Comparing methods with experiment: Curie-Weiss temperature

NiV2O6 (P-1). Measurements give 6.8 K (for Ni, from a Curie–Weiss fit, on a polycrystal). Calculations give 11 K with r2SCAN+U.

Sr2CoScPO3 (P4/nmm). Measurements give 6.8 K (polycrystal, Curie-Weiss fit). Calculations give 163 K with DFT (r2SCAN).

ZnMnF6 (R-3). Measurements give 6 K (LiSbF6 type). Calculations give 7.4 K with r2SCAN+U.

CrBr2 (C2/m). In the lab it is -173 K (with the field in the plane of the layers, from the magnetic susceptibility, on a single crystal). Calculations give -59 K with r2SCAN+U+rVV10.

rutile VO2 (P42/mnm). In the lab it is -629 K (fit above the metal-insulator transition). Calculations give 97 K with r2SCAN+U and 96 K with r2SCAN+U+rVV10 fit to orders.

Li5OsO6 (C2/m). Measurements give -34 K. Calculations give 69 K with DFT (r2SCAN).

perovskite NaCoF3. Experiment gives -207 K. Calculations give -113 K with r2SCAN+U and -119 K with r2SCAN+U fit to orders.

trigonal Cr2S3. Measurements give -525 K (trigonal, fitted over 210-1100 K). Calculations give -86 K with DFT (r2SCAN).

AgCrS2 (R3m). In the lab it is -55 K. Calculations give 114 K with DFT (r2SCAN).

Ni2InSbO6 (R3). Experiment gives -184 K (from the magnetic susceptibility, on a powder). Calculations give -88 K with r2SCAN+U.

pyroxene NaGe2VO6. In the lab it is -39 K (give or take 5, from the magnetic susceptibility, on a powder). Calculations give -16 K with r2SCAN+U.

CsCrF4 (P-62m). Measurements give -145 K (polycrystal, fit above 250 K, SQUID magnetometry) and -104 K (magnetic susceptibility). Calculations give -73 K with r2SCAN+U fit to orders and -77 K with r2SCAN+U.

double perovskite Ba2MnWO6 (Fm-3m). Experiment gives -63 K (from the magnetic susceptibility, on a powder) and -64 K (double perovskite). Calculations give -51 K with r2SCAN+U.

D8₈ Mn5Si3. Measurements give -9.1 K (hexagonal). Calculations give 1120 K with DFT (r2SCAN).

CdVO3 (Pnma). Experiment gives 46 K (from the magnetic susceptibility, on a polycrystal). Calculations give 65 K with r2SCAN+U.